By experiment, one obtains for Fe (bcc, Im-3m, 2 atoms per cell, powder XRD) a volume of the conventional unit cell of 23.54 Å³.
By experiment, one obtains for AgH4C6NO2 (P21/c, Z = 4, 298 K, diffraction) a volume of the conventional unit cell of 606.3 Å³.
By experiment, one obtains for YbMnSi (Pnma, 12 atoms per cell, diffraction) a volume of the conventional unit cell of 214.5 Å³.
Measurements on Ca2ZnSi2O7 (P-421m, 24 atoms per cell, diffraction) yield a volume of the conventional unit cell of 307.8 Å³.
Measurements on C16H15Si (P-1, Z = 2, 145 K, diffraction) yield a volume of the conventional unit cell of 651.5 Å³.
Measurements on K5CeFe2N12O24 (Pn-3, 88 atoms per cell, diffraction) yield a volume of the conventional unit cell of 1118 Å³.
Measurements on NiBi3 (orthorhombic Pnma, Pnma, 16 atoms per cell, single crystal, single-crystal X-ray diffraction) yield a volume of the conventional unit cell of 418 Å³.
By experiment, one obtains for SiNi3 (L1_2, Pm-3m, 4 atoms per cell) a volume of the conventional unit cell of 42.88 Å³.
By experiment, one obtains for La2W2O9 (P-1, 26 atoms per cell, 293 K, diffraction) a volume of the conventional unit cell of 347.7 Å³.
By experiment, one obtains for Pu5Pt3 (Mn5Si3 type, P63/mcm, 16 atoms per cell, X-ray diffraction) a volume of the conventional unit cell of 380.5 Å³.
Measurements on NaAl11O17 (β-alumina, P63/mmc, Z = 2) yield a volume of the conventional unit cell of 611.6 Å³.
Measurements on Pb3O4 (minium, P42/mbc, 28 atoms per cell) yield a volume of the conventional unit cell of 512.7 Å³.